At the r2SCAN+rVV10 level, AgAsCsRb (P2₁/m, no. 11) shows a magnitude of the Rb quadrupole coupling constant of 7.40 MHz, a highest nuclear quadrupole resonance frequency of rubidium of 3.86 MHz, an Ag-site Vzz of -21.2 ×10²¹ V/m², a silver electric field gradient (EFG) asymmetry parameter of 0.10, an As-site Vzz of -7.19 ×10²¹ V/m² and an arsenic electric field gradient (EFG) asymmetry parameter of 0.65.
According to PBEsol, KTlPb2Br6 (R3) has a conduction-band effective mass of 0.70 m_0.
At the r2SCAN+rVV10 level, Ca₆IrTe₂ (P6̄2m, no. 189) (remark: metallic, and in good metals electrons carry most of the heat) shows a K/G of 1.62, a longitudinal sound velocity vL of 4.05 km/s, a sound velocity vT (shear mode) of 2.36 km/s, an average speed of sound of 2.61 km/s, a ΘD of 252 K and a minimum lattice thermal conductivity κ_min of 0.51 W/(m K).
At the r²SCAN level, a statistically disordered mixed crystal of ZnTiₓGe₁₋ₓO₃ (x = 0.5) (R3̄, no. 148) shows a mixing energy of 14.9 meV atom⁻¹, a mixing enthalpy interaction parameter of 0.298 eV per shared site, a density ρ of 5.72 g/cm³ and an excess volume relative to Vegard's law of 0.0 %.
At the PBEsol level, Al₂GaMoSc₂ (C2/m, no. 12) shows a lowest optical phonon frequency at Γ (imaginary shown as negative) of 125.0 cm^-1.
According to HSE06, La2CoGeO6 (P21/c) has a size of the largest magnetic moment inside any cobalt atomic sphere of 2.62 μB.
In experiments on unstrained AgInS2 (I-42d), the volume is 24.16 Å³/atom (diffraction). At the HISS level, chalcopyrite AgInS2 (I-42d) (-1% uniaxial strain along [100]) shows a cell volume per atom of 24.4 Å^3/atom.
According to r2SCAN + SOC, conduction electrons in alpha-PbO2-type germanium dioxide has a Seebeck coefficient at room temperature and a carrier concentration of 1e+18 cm⁻³ of -315 uV/K, a Seebeck coefficient at room temperature and a carrier concentration of 1e+19 cm⁻³ of -136 uV/K and a Seebeck coefficient at room temperature and a carrier concentration of 1e+20 cm⁻³ of -36 uV/K.
According to r2SCAN+rVV10, CdC₁₂N₂H₁₀Br₂ (P1̄, no. 2) has an electron effective mass at 5° from the b axis of 2.2 m_0 and an effective electron mass at 28° to the [101] direction of 35 m_0.
According to r2SCAN+rVV10, Br₂S₂Ta (P1̄, no. 2) has a conduction-band effective mass of 1.50 m_0.
According to PBEsol, Ag₂SeTe₂ (C2/m, no. 12) (-3% isotropic strain within the (001) plane) has a cell volume per atom of 24.5 Å^3/atom.
According to r²SCAN, AsLaPRu₂ (I4mm, no. 107) has an ab-plane electron-phonon resistivity at room temperature of 95.12 μΩ cm, a phonon resistivity ρph parallel to c at room temperature of 30.98 μΩ cm, a λ of 0.845 and a 300 K electron mean free path of 2.686 nm.
According to r²SCAN, Ba4Ir3NbO12 (R-3m) (at 300 K) has a percentage ratio of third-order to harmonic forces under classical thermal sampling of 15, a 100 × τ_4ph⁻¹/τ_total⁻¹ for heat-carrying modes of 10 and a percentage contribution of tunneling to thermal conductivity of 8.
According to r²SCAN, ordered Mg₀.₅Hg₀.₅Se (I4̄2d, no. 122) has a cell volume per atom of 27.8 Å^3/atom.
According to r²SCAN, 121Sb Mössbauer spectroscopy of IrO₆SbSr (P3̄1c, no. 163) has a Sb Mössbauer isomer shift with respect to InSb of 6.44 mm/s, a Sb Mössbauer quadrupole coupling constant e²qQ of -2.61 mm/s, a Sb-site Vzz of 5.95 ×10²¹ V/m² and an antimony electric field gradient (EFG) asymmetry parameter of 0.00.
At the r²SCAN level, RuTiZn (I4mm, no. 107) shows a compression modulus of 175 GPa.
At the r²SCAN level, Zr3AuZn2 (P4/mmm) shows an enthalpy of formation of -0.37 eV atom⁻¹.
According to r²SCAN, Hf₃N₈TaTi₄ (R3̄m, no. 166) (remark: metallic, and in good metals electrons carry most of the heat) has a K/G of 1.58, a longitudinal sound velocity vL of 7.20 km/s, a sound velocity vT (shear mode) of 4.22 km/s, an average speed of sound of 4.67 km/s, a ΘD of 636 K and a minimum lattice thermal conductivity κ_min of 1.8 W/(m K).
According to r2SCAN+rVV10 shifted to the HSE06 gap, Na2MgZnSb2 (Ibam) has a calculated absorption edge offset above Eg of 1.00 eV, a direct absorption edge (α = 10 μm⁻¹) of 2.43 eV, an optical absorption coefficient for vertical transitions at a wavelength of 589 nm of 2.9 per μm and a photovoltaic efficiency limit of a 0.5 μm film from direct optical transitions of 10.9 %.
At the vdW-DF3-opt2 level, red bronze KMo3O9 (C2/m) shows a calculated energy band gap of 0.69 eV.
According to r²SCAN, Cs4SiGeS6 (Cm) has an average high-frequency dielectric constant of 3.338 and a static refractive index n(0) averaged over directions of 1.827.
According to r2SCAN with HSE06 band edges, the V_F defect in barium zinc fluoride (Cmc2₁, no. 36) (Wyckoff position 4a at (0, 0.47, 0.36), chemical potentials most favourable to the defect) has an E_form at the VBM (q = +1) of -3.76 eV, an E_form at the VBM (q = 0) of 1.88 eV and an E_form at the VBM (q = -1) of 6.62 eV.
At the MACE-MPA-0 (machine-learned potential) level, Pb₃SSeSnTe₂ (Cm, no. 8) (superlattice, 1/1 stacking) shows a cell volume per atom of 31.6 Å^3/atom.
According to r²SCAN, CuMg₃₁O₃₂ (Pm3̄m, no. 221) has a hole effective density of states (Nv) at room temperature of 5.5e+20 per cm³, a valence-band separation Ev1 − Ev2 within the VBM spin channel of 1.20 eV and a separation of the valence-band edges of the two spin channels of 0.51 eV.